DFT results

NaHf2N3 (I4/mmm) by r²SCAN => computed energy gap 2.13 eV
PaVO5 (C2/c) by HSE => computed energy gap 4.43 eV
Rb2GeS3 (C2/m) by HSE => computed energy gap 3.41 eV
antifluorite dilithium selenide by PBE0 => computed energy gap 4.48 eV
Ce3Ag4Sn4 (Immm) by r²SCAN => computed energy gap 0.00 eV
Ca4IrSn8 (Pmm2) by r²SCAN => computed energy gap 0.00 eV
SnPt2Se6 (P-3m1), +1.5% (0001) biaxial strain, out-of-plane dimension fixed by r2SCAN+D3(BJ) => computed energy gap 0.00 eV
PtCu (Cmcm) by TPSS => computed energy gap 0.00 eV
MoS3 (Pnma), +2.4% biaxial strain in the (001) plane by LDA => computed energy gap 0.65 eV
Nb3Au (P4/mmm), (110) slab, 11.9 Å thick film by HSE => computed energy gap 0.00 eV; vs experiment: bulk Nb3Au (Pm-3n): band gap 0 eV (a metal, no gap)
KH2PO3Se (Cm) by PBE0@PBE => computed energy gap 5.92 eV
Tl9BiTe6 (I4/m) by HSE => computed energy gap 0.77 eV
C10H8BCl2N2 (P-1), P = 2 GPa by optB88-vdW (remark: doubtful: the gap is so narrow that the bands may be crossed or inverted) => computed energy gap 0.12 eV
Ti4GePN2 (P-6m2) by r²SCAN => computed energy gap 0.00 eV
La2Rh4NiAs3 (P-4m2) by GGA-PBEsol => computed energy gap 0.00 eV
SrGdCrO4 (I4mm) by HSE => computed energy gap 4.07 eV
WV4C5 (P-6m2), in the WMo4C5 lattice by optB86b-vdW => computed energy gap 0.00 eV
LiYbSe2 (P63/mmc) by HSE => computed energy gap 1.30 eV
RbLiZnS2 (C2/c) by PBEsol+D3(BJ) => computed energy gap 2.73 eV
RbLi2Sb (R-3m) by HSE => computed energy gap 1.09 eV
Sc2Si (Cmcm), in the Y2Si lattice by HSE03+SOC => computed energy gap 0.00 eV
BaAgCrTe3 (P21/m), (010) slab, 8.5 Å thick film by PBEsol+DMFT => computed energy gap 0.00 eV
Nb3Ru (Cmcm), (001) slab, 6.8 Å thick film by HSE => computed energy gap 0.00 eV
Ag2ZnSiS4 (Pc) by HSE => computed energy gap 2.93 eV; vs experiment: optical gap 3.28 eV